SevenNet-0 (machine-learned potential) predicts that Ti3C (titanium carbide) in R-3c has a volume per atom of 14.3 Å³/atom.
rVV10 gives C6H16O4P2 in P-1 a volume per atom of 8.8 Å³/atom. Experimentally, it has a volume of 9.21 Å³/atom (294 K, diffraction).
LDA gives CuSe (copper selenide) in Pmmn a volume per atom of 17.2 Å³/atom. Experimentally, CuSe (P63/mmc) has a volume of 19.31 Å³/atom (diffraction).
r2SCAN predicts that Ba7B4S13 in C2/c has a volume per atom of 26.2 Å³/atom. In the lab, Ba7B4S13 (C2/c) shows a volume of 25.84 Å³/atom (diffraction).
r2SCAN predicts that LaRu2As2 in I4/mmm has a volume per atom of 19.1 Å³/atom.
HSE06 gives K2NaLiZn2Se4 in C222 a volume per atom of 25.0 Å³/atom.
r2SCAN predicts that Ce4GaSbS9 in Aea2 has a volume per atom of 24.2 Å³/atom. In experiments on it, the volume is 23.84 Å³/atom (293 K, diffraction).
r2SCAN+U predicts that BaTi2O4 (barium titanium oxide) in Immm has a volume per atom of 13.1 Å³/atom.